Calculated properties

formula, space group, system, experiment, theory, remark, result
hexagonal AuInS2 (gold indium sulfide), P63/mmc, positive charge carriers (holes), -, r²SCAN + spin-orbit coupling, "The undoped crystal's own electrons and holes change the coefficient by 10 μV/K or more up to 10¹⁸ per cm³ at 900 K, and the second set's often at heavier doping and lower temperature too. Those values hang on the gap, and on giving electrons and holes the same relaxation time. r2SCAN usually makes a gap too narrow. HSE06 gives these bands a gap of 1.82 eV", Seebeck coefficient at 600 K and a carrier concentration of 1e+18 cm⁻³ 729 μV/K; Seebeck coefficient at 600 K and a carrier concentration of 1e+19 cm⁻³ 531 μV/K; Seebeck coefficient at 600 K and a carrier concentration of 1e+20 cm⁻³ 333 μV/K; Seebeck coefficient at 600 K and a carrier concentration of 1e+21 cm⁻³ 141 μV/K
monoclinic TlSr2ScBr8 (thallium strontium scandium bromide), P2/m, -, -, r²SCAN+rVV10, -, mean net atomic charge of Tl from Bader analysis 0.70 e; mean net atomic charge of Sr from Bader analysis 1.60 e; mean net atomic charge of Sc from Bader analysis 1.94 e; mean net atomic charge of Br from Bader analysis -0.73 e
GeS2, I41/amd, -, GeS2 (I-42d): volume = 22.88 Å³/atom (diffraction), HSE06 hybrid DFT, -, cell volume per atom 21.2 Å^3/atom
foordite (SnNb2O6), -, mobile electrons, -, r²SCAN + spin-orbit coupling, -, peak thermoelectric power factor per relaxation time at 300 K 15 ×10¹⁰ W/(m K² s); peak thermoelectric power factor per relaxation time at 600 K 20 ×10¹⁰ W/(m K² s)
monoclinic C10H17N5O5, P21, -, -, r²SCAN+rVV10, -, formation energy -0.43 eV/atom
triclinic C6H12P2O8, P-1, -, -, HSE06+D3, -, calculated min. direct gap 3.485 eV
orthorhombic BaZnF4 (barium zinc fluoride), Pnma, -, "BaZnF4 (Cmc21): refractive index = 1.524 (at 530 nm, greatest principal value)", r2SCAN meta-GGA, -, ion-clamped dielectric constant 2.42; ionic contribution to the dielectric constant 8.72; real part of the refractive index 1.56; optical birefringence 0.028; optical reflectivity at photon energies below Eg 0.047; electronic polarisability 6.78 Å³ per formula unit
tetragonal Hf-Zr-Hg compound HfZr3Hg2, P4mm, -, -, PET-OMAD-S (machine-learned potential), -, C44 69.30 GPa; VRH Poisson's ratio 0.399; longitudinal wave speed cL in a polycrystal 3.499 km s⁻¹; aggregate shear-wave velocity VS 1.438 km s⁻¹; Debye temperature derived from elastic moduli 174.3 K
tetragonal Sc-Zr-Al compound ScZr9Al2, P4/mmm, -, -, r2SCAN meta-GGA, -, cell volume per atom 21.8 Å^3/atom
monoclinic GdNbO4 (gadolinium niobium oxide), P2/c, -, -, r²SCAN shifted to the HSE06 gap, -, refractive index n (λ → ∞) 2.13; ion-clamped dielectric constant 4.52; n at 589 nm 2.17; long-wavelength refractive-index anisotropy 0.129; birefringence value (Δn) at λ = 589 nm 0.141; Vd 36
jeppeite (K2Ti6O13), -, geometry: r2SCAN, band gap = 3.5 eV (powder), PBE0, -, calculated energy band gap 5.26 eV
rhombohedral Ta-W compound TaW4, R-3m, under biaxial strain of -1% in the (11-20) plane, -, EAM (force field), -, elastic strain energy 5.251 meV/atom; mean in-plane normal stress in the tension-positive convention -5.292 GPa
triclinic C26H20N4O18Tb2 (1-10), P-1, "terminated by H (out of C2H2O) over H, O (out of CO), H (out of CH), H (out of HO), O (out of HO), C (out of CH), C (out of CO), O, C2HO (out of C2H2O) and C", -, r²SCAN+rVV10, -, surface formation energy 0.27 J/m²
rhombohedral Sr4N2ClF, R-3m, -, -, r²SCAN + spin-orbit coupling, -, VB spin splitting 0.00 meV; valence-band spin-splitting coefficient α 0.00 eV Å; energy separation of the spin-split conduction bands 0.00 meV; CB spin-splitting coefficient α 0.00 eV Å
tetragonal Hf-Fe-In compound Hf2FeIn, P4/mmm, -, -, HSE06 hybrid DFT, -, density of states N(E) averaged over approximately EF ± 0.2 eV 0.343 states/eV per atom; degree of spin polarisation around EF 25.11 %; largest on-site spin moment 1.979 μ_B
tetragonal RbYS4 (rubidium yttrium sulfide), P4/nbm, -, -, r2SCAN meta-GGA, -, principal component of the electric field gradient at the sulfur site 25.8 ×10²¹ V/m²; EFG asymmetry parameter η at the S site 0.06; S quadrupolar coupling magnitude 43.4 MHz; highest S NQR frequency 21.7 MHz
trigonal Ti-Ta-Al compound Ti3TaAl2 (11-20), P-3m1, terminated by Ti3TaAl2 over Ti3TaAl2, -, r2SCAN meta-GGA, -, surface formation energy 2.18 J/m²
monoclinic Ta-Mn-Pd compound TaMn2Pd8, C2/m, -, -, r2SCAN meta-GGA, -, principal component of the electric field gradient at the tantalum site 3.00 ×10²¹ V/m²; EFG asymmetry parameter η at the Ta site 0.63; Ta quadrupolar coupling magnitude 230 MHz; highest Ta NQR frequency 47.2 MHz; principal component of the electric field gradient at the manganese site -1.34 ×10²¹ V/m²; EFG asymmetry parameter η at the Mn site 0.97
rhombohedral K5AgSb2 (potassium silver antimonide), R-3m, -, -, r²SCAN + spin-orbit coupling, -, VB spin splitting 0.00 meV; valence-band spin-splitting coefficient α 0.00 eV Å; energy separation of the spin-split conduction bands 0.00 meV; CB spin-splitting coefficient α 0.00 eV Å
monoclinic P4S5, P21, -, formation enthalpy = -72.8 kcal/mol (298 K), r²SCAN+D3(BJ), -, formation energy -0.26 eV/atom
Ni3GeTe2, P63/mmc, -, -, r²SCAN+rVV10, -, nearest-neighbour bond length d(Ni–Ge) 2.25 angstrom; nearest-neighbour bond length d(Ni–Te) 2.57 angstrom
rhombohedral Ga5Al2P5Sb2, R3m, -, -, MACE-MPA-0 (machine-learned potential), -, Hill-averaged shear modulus GH 33.40 GPa; Hill Young's modulus EH 86.27 GPa; C11 114.8 GPa; C12 45.21 GPa; C13 41.80 GPa; C33 134.7 GPa
BiPO4, P21/m, "(010) surface, ending in O over BiPO2", -, r2SCAN meta-GGA, -, "shift of the outer O atoms toward the vacuum, relative to the slab midplane -0.03 angstrom"
CsPb2PuBr8, P2/m, -, -, r²SCAN+rVV10, -, Pu atomic magnetic moment μ(Pu) 4.80 μ_B
β-ZnC2O4, -, carbon vacancy (V(C)), -, r²SCAN with HSE06 band edges, -, trap level Et − Ev (+/0) 1.26 eV; trap depth Ec − Et (+/0) 3.92 eV; trap level Et − Ev (0/-) 2.81 eV; trap depth Ec − Et (0/-) 2.37 eV; trap level Et − Ev (-/2-) 3.13 eV; trap depth Ec − Et (-/2-) 2.05 eV
monoclinic BaSrCa3Te5 (barium strontium calcium telluride), Cm, -, -, DFT (PBEsol), -, average electronic part of the relative permittivity 6.681; orientationally averaged refractive index in the long-wavelength limit 2.585
hexagonal Ho-Co-Ga compound HoCo3Ga2, P6/mmm, -, -, r2SCAN meta-GGA, -, net non-4f magnetic moment 0.00 μB per formula unit
rhombohedral CaB2HfO6, R-3c, -, -, SCAN+rVV10, -, formation energy -3.30 eV/atom
Ti2F13, P-1, -, -, r²SCAN+rVV10, -, N_3d(EF) of Ti in states/(eV·Ti atom) 0.014; N_2p(EF) of F in states/(eV·F atom) 0.60
Y4ZrIr5, P4/mmm, -, -, r2SCAN meta-GGA, -, mean net atomic charge of Y from Bader analysis 1.69 e; mean net atomic charge of Zr from Bader analysis 1.79 e; mean net atomic charge of Ir from Bader analysis -1.71 e
monoclinic RbCa2NpBr8 (rubidium calcium neptunium bromide), P2/m, -, -, r²SCAN+rVV10, -, hole band mass in a direction inclined at 7° to [100] 7.6 m_e; hole eff. mass (7° from ab-plane normal) 26 m_e
trigonal Co2NiSi2 (cobalt nickel silicide), P3m1, -, -, MACE-MPA-0 (machine-learned potential), -, formation energy -0.11 eV/atom